Compound; Space group; System; Method; Atomic volume [Å^3/atom]; measured
orthorhombic Al3PdTaTi; Amm2, no. 38; -; r2SCAN; 16; -
NbO-type NW; -; (001) plane strained biaxially by +2%; r2SCAN; 12; unstrained NW (P-6m2): volume 10.23 Å³/atom (diffraction)
MgZn2S3; Cmc21; -; PBEsol; 20; -
monoclinic Mg3P4Y2; P21/c, no. 14; -; r²SCAN+rVV10; 21; -
cubic O3Re; Pm-3m, no. 221; -; WC; 13; volume 13.02 Å³/atom (diffraction)
zinc-blende GaN; F-43m, no. 216; +1.5% strain applied along the [111] axis; WC; 12; unstrained GaN (P63mc): volume 11.52 Å³/atom (diffraction)
tetragonal InNiPdSn; P4mm, no. 99; -3.6% strain applied along the [001] axis; PBEsol; 17; -
rhombohedral SiZr5; R32, no. 155; -; r2SCAN; 21; -
monoclinic GeSSeSn; P21/m, no. 11; -; rev-vdW-DF2; 24; -
CoNiIn12; I4/mmm; +1.5% biaxial strain in the (110) plane; r2SCAN; 24; -
orthorhombic AlB2InP2Sb2; Pmm2, no. 25; -; r2SCAN; 20; -
LiSr2AuO4; P4/mmm; +1% biaxial strain in the (001) plane; SevenNet-0 (machine-learned potential); 15; -
SnGe5C2; R3m; +0.75% biaxial strain in the (0001) plane; HSE06; 19; -
monoclinic BaO6W2; C2/m, no. 12; -; HSE06; 15; -
tetragonal Al4Au3Y2Zn; P-4m2, no. 115; -; r2SCAN; 19; -
cubic C3GeSi4; P-43m, no. 215; (001) plane strained biaxially by -0.5%; PET-OMAD-S (machine-learned potential); 13; -